Computed values

Within HSE06 hybrid DFT, a neutral In vacancy in Li2InAlSe4 (I-42m) (40-atom cell) (remark: doubtful) is found to have a theoretical widest gap near the Fermi level of 1.126 eV.
O substituting for N in r-BN (R3m) (1 in 32) was studied in HSE06 hybrid DFT, where its theoretical widest gap near the Fermi level equals 5.045 eV and its theoretical gap between filled and empty levels equals 0.000 eV. In the lab, undoped BN (3-layer polytype, R3m) shows an optical gap of 5.95 eV (8 K, micro-photoluminescence).
Within r2SCAN+SOC, Au₂BaO₂ (Fddd) is found to have a theoretical widest gap near the Fermi level of 1.518 eV and a theoretical gap between filled and empty levels of 1.518 eV.
Within B3LYP, Si_Mo in BaMoO₄ (C2/c) (1 in 4) is found to have a theoretical widest gap near the Fermi level of 3.127 eV, a theoretical gap between filled and empty levels of 2.305 eV, a net spin moment of the cell of 2 μB and a largest spin moment on one atom of 0.470 μB. In experiments on undoped BaMoO4 (scheelite, I41/a), the optical gap is 4.47 eV (powder, ball-milled 30 min at 850 rpm, crystallite size 27 nm, UV-Vis absorption).
γ-CuMoO₄ was studied in DFT (PBEsol) (remark: doubtful), where its theoretical widest gap near the Fermi level equals 0.746 eV.
K₂Li₂O₄Pb (C2/m) was studied in DFT-LDA (remark: doubtful), where its theoretical widest gap near the Fermi level equals 1.650 eV.
HfPtSe₈Sn₂ (P3m1) was studied in SCAN+rVV10, where its theoretical widest gap near the Fermi level equals 0.242 eV and its theoretical gap between filled and empty levels equals 0.242 eV.
Co_Ge in GeSe₂ (I4̄2d) (1 in 10) was studied in HSE06 hybrid DFT (remark: doubtful), where its theoretical widest gap near the Fermi level equals 0.607 eV. Experimentally, undoped GeSe2 (amorphous) has an optical gap of 2.18 eV (298 K, Tauc gap).
Within HSE06 hybrid DFT, a neutral La interstitial in CsLa2CuSe4 (Cmcm) (32-atom cell) (remark: doubtful: the moment doesn't fit the electron count, so bands are partly filled on this k-mesh) is found to have a theoretical widest gap near the Fermi level of 1.153 eV, a theoretical gap between filled and empty levels of 0.000 eV, a net spin moment of the cell of 2 μB and a largest spin moment on one atom of 0.466 μB.
AsBe₂₆Te₂₅ (R3) was studied in rev-vdW-DF2, where its theoretical widest gap near the Fermi level equals 1.765 eV and its theoretical gap between filled and empty levels equals 0.000 eV.
InKTe₂ (I4/mcm) was studied in DFT (PBEsol), where its theoretical widest gap near the Fermi level equals 0.916 eV and its theoretical gap between filled and empty levels equals 0.916 eV.
MoSe₂Te₆W₃ (P3m1) was studied in r2SCAN+rVV10, where its theoretical widest gap near the Fermi level equals 0.367 eV and its theoretical gap between filled and empty levels equals 0.367 eV.
MoS₃SeW (P6̄m2) was studied in PBEsol0, where its theoretical widest gap near the Fermi level equals 1.494 eV and its theoretical gap between filled and empty levels equals 1.494 eV.
Within r2SCAN meta-GGA, I₄Li₂Mg (Cmmm) is found to have a theoretical widest gap near the Fermi level of 4.032 eV and a theoretical gap between filled and empty levels of 4.032 eV.
Within DD-PBE0, CuGaO₆Si₂ (R3) (remark: doubtful) is found to have a theoretical widest gap near the Fermi level of 3.266 eV.
W_Si in Bi₂O₉Si₃ (P6₃/m) (1 in 6) was studied in r2SCAN+rVV10, where its theoretical widest gap near the Fermi level equals 2.593 eV and its theoretical gap between filled and empty levels equals 1.153 eV.
Within HSE06 hybrid DFT, InAl3N4 (Pm) is found to have a theoretical widest gap near the Fermi level of 3.458 eV and a theoretical gap between filled and empty levels of 3.458 eV.
Cl₅Cs₂OTa (I4mm) was studied in HSE06 hybrid DFT, where its theoretical widest gap near the Fermi level equals 4.082 eV and its theoretical gap between filled and empty levels equals 4.082 eV.
V_O× (site 3 of 3) in BaCoO₈S₂ (C2/m) (36-atom cell) was studied in r2SCANh, where its theoretical widest gap near the Fermi level equals 3.350 eV, its theoretical gap between filled and empty levels equals 3.350 eV, its net spin moment of the cell equals 9 μB and its largest spin moment on one atom equals 2.702 μB.
hexagonal GdInO₃ was studied in HSE06 hybrid DFT, where its theoretical widest gap near the Fermi level equals 3.426 eV, its theoretical gap between filled and empty levels equals 3.426 eV and its largest spin moment on one atom equals 6.843 μB.
Within MS0, Pt_Ir in B₂IrO₆Rh (R3̄) (1 in 4) is found to have a theoretical widest gap near the Fermi level of 0.995 eV and a theoretical gap between filled and empty levels of 0.000 eV.
Within HSE06 hybrid DFT, Cd_Ag (3-fold site) in Ag₄O₄STe (P2₁3) (1 in 16) is found to have a theoretical widest gap near the Fermi level of 1.278 eV and a theoretical gap between filled and empty levels of 0.000 eV.
Pb₃SSe₃Sn (P1) was studied in HSE06 hybrid DFT, where its theoretical widest gap near the Fermi level equals 0.603 eV and its theoretical gap between filled and empty levels equals 0.603 eV.
Within HSE12s, V_I× in a sheet of I₆InY (32-atom cell) is found to have a theoretical widest gap near the Fermi level of 1.716 eV, a theoretical gap between filled and empty levels of 0.780 eV, a net spin moment of the cell of 1 μB and a largest spin moment on one atom of 0.337 μB.